Simulation summary

compound; space group; system; lab value; theory; result
zinc-blende cadmium(II) selenide; F-43m; -; CdSe (P63mc): volume 28.05 Å³/atom (diffraction); r²SCAN+rVV10; volume 28.4 Å³/atom
PbSnTe2; R-3m; -; -; HSE06@PBE; calculated smallest direct gap 0.535 eV
thallium antimony disulfide; Pm; gap: HSE06, wavelength: 589, thickness: 500; -; r²SCAN with independent particles and HSE06's gap, at long wavelengths; "long-wave refractive index by independent particles 3.35; long-wave birefringence by independent particles 0.588"
Na2PtBr4; P4/mmm; -; -; rev-vdW-DF2; energy of formation -0.96 eV/atom
ZrPtSe2Te2; -; nanosheet; -; HSE; calculated band gap 0.79 eV
Ni3HgBiS2; R-3m; -; -; GGA-PBEsol; net moment 0.00 μB/atom
8H-zinc(II) sulfide; -; under 4 GPa; ZnS (phase not stated) at ambient pressure: hole mass 0.59 m_e; DFT-LDA; hole mass (harmonic mean over directions) 0.405 m_e
TaMoN2; P-6m2; -; -; PET-OMat-S (machine-learned potential); lowest optical phonon at the zone centre (negative if imaginary) 149.9 cm⁻¹